Computed values

With r2SCAN+rVV10, we obtain for CuUSn₂S₅ (space group Cmc2₁) a magnetic moment per atom of 0.00 μB/atom.
Calculations on Mn₃VSe₈ (space group R3̄m) with r2SCAN+rVV10 yield a magnetic moment per atom of 0.84 μB/atom.
Calculations on TiRu₂O₇ (space group C2/c) with r2SCAN+rVV10 yield a magnetic moment per atom of 0.00 μB/atom.
With r2SCAN meta-GGA, we obtain for MnPd₇Te₂ (space group I4/mmm) a magnetic moment per atom of 0.48 μB/atom.
Measurements on UCu2Si2 (I4/mmm) find a saturation moment per atom of 0.31 μB (single crystal, 4.2 K, magnetisation). Calculations on UCu2Si2 (space group I4/mmm) with r2SCAN meta-GGA yield a magnetic moment per atom of 0.00 μB/atom.
Calculations on Li₆CuF₈ (space group I4/mmm) with r2SCAN+U yield a magnetic moment per atom of 0.00 μB/atom.
With r2SCAN+rVV10, we obtain for Bi₂AlO₅ (space group P2₁) a magnetic moment per atom of 0.00 μB/atom.
Calculations on RbAg2VCl8 (space group P-1) with r2SCAN+rVV10 yield a magnetic moment per atom of 0.00 μB/atom.
Calculations on Gd2OsB6 (space group Pbam) with r2SCAN meta-GGA yield a magnetic moment per atom of 1.56 μB/atom.
Calculations on In₆B (space group P1) with r2SCAN meta-GGA yield a magnetic moment per atom of 0.00 μB/atom.
Calculations on SrCa₄(PO₄)₃F (space group P6₃) with r2SCAN meta-GGA yield a magnetic moment per atom of 0.00 μB/atom.
Measurements on FeGe (cubic B20, P213) find a saturation moment per atom of 0.5 μB. Calculations on hexagonal FeGe (space group P6/mmm) with r2SCAN+D3 (remark: in its own antiferromagnetic order) yield a magnetic moment per atom of 0.00 μB/atom.
With r2SCAN meta-GGA, we obtain for RbLuF₄ (space group P2₁/m) a magnetic moment per atom of 0.00 μB/atom.
Calculations on KBaPdF₆ (space group Cm) with r2SCAN meta-GGA yield a magnetic moment per atom of 0.00 μB/atom.
Calculations on Rb₆Na₂MnW₆O₂₄·12H₂O (space group R3̄m) with r2SCAN+U+rVV10 (remark: the magnetic order is undecided) yield a magnetic moment per atom of 0.04 μB/atom.
With r2SCAN meta-GGA, we obtain for WCrIr₂ (space group I4/mmm) a magnetic moment per atom of 0.00 μB/atom.
With HSE06 hybrid DFT, we obtain for K₂BaMnV₂O₈ (space group P3̄m1) (+2% biaxial (112̄0) strain at constant perpendicular cell length) a magnetic moment per atom of 0.36 μB/atom.
Calculations on Ru₂InSb₅ (space group P2₁/c) with r2SCAN+rVV10 yield a magnetic moment per atom of 0.00 μB/atom.
With r2SCAN+rVV10, we obtain for SrCdGa3 (space group I-4m2) a magnetic moment per atom of 0.00 μB/atom.
With r2SCAN+U+rVV10, we obtain for MnTcCl₆ (space group C2) a magnetic moment per atom of 0.00 μB/atom.
With r2SCAN meta-GGA, we obtain for Hf₃Co₈Ga (space group R3m) a magnetic moment per atom of 0.77 μB/atom.
With r2SCAN+U, we obtain for YbUO₄ (space group R3̄m) a magnetic moment per atom of 0.00 μB/atom.
With r2SCAN+rVV10, we obtain for GeC₆As₂H₁₈Cl₄ (space group P2₁/c) a magnetic moment per atom of 0.00 μB/atom.
Calculations on Cd₄In₂Te₇ (space group C2) with HSEsol yield a magnetic moment per atom of 0.00 μB/atom.